Simulation summary

RbPbBiF6 in I4mm was studied in HSEsol, where its V/N equals 17.2 Å^3/atom. tetragonal MgCoGe in P4/nmm was studied in DFT-PBEsol, where its V/N equals 15.1 Å^3/atom. rhombohedral Li₃Pt₂ in R3̄m was studied in DFT-r2SCAN, where its V/N equals 14.4 Å^3/atom. Within DFT-r2SCAN, cubic Ag₂MnIn in Fm3̄m is found to have a V/N of 18.0 Å^3/atom. Within DFT-PBE, hexagonal La₂O₂S is found to have a V/N of 20.1 Å^3/atom. Measurements on La2O2S (P-3m1) find a volume of 19.70 Å³/atom (diffraction). cubic BP (-0.5% uniaxial strain parallel to [111]) was studied in PBE+D3(BJ), where its V/N equals 11.4 Å^3/atom. In experiments on unstrained BP (F-43m), the volume is 11.77 Å³/atom (diffraction). Within optB86b-vdW, monoclinic ordered GeBr₀.₅Cl₁.₅ in Pc is found to have a V/N of 26.3 Å^3/atom. trigonal Cu₄SI₂ in P3̄m1 was studied in r2SCAN+D4, where its V/N equals 20.9 Å^3/atom. Within r2SCAN+U, Ca2MnO3 in C2/m is found to have a V/N of 12.8 Å^3/atom. hexagonal MgB₂ was studied in DFT-PBE, where its V/N equals 9.6 Å^3/atom. Experiment gives MgB2 (P6/mmm) a volume of 9.68 Å³/atom (diffraction). CaTa2B6 in P6/mmm was studied in DFT-PBE, where its V/N equals 10.0 Å^3/atom. Within DFT (LDA), rock-salt ZnO is found to have a V/N of 9.4 Å^3/atom. Experimentally, ZnO (P63mc) has a volume of 11.90 Å³/atom (293 K, diffraction).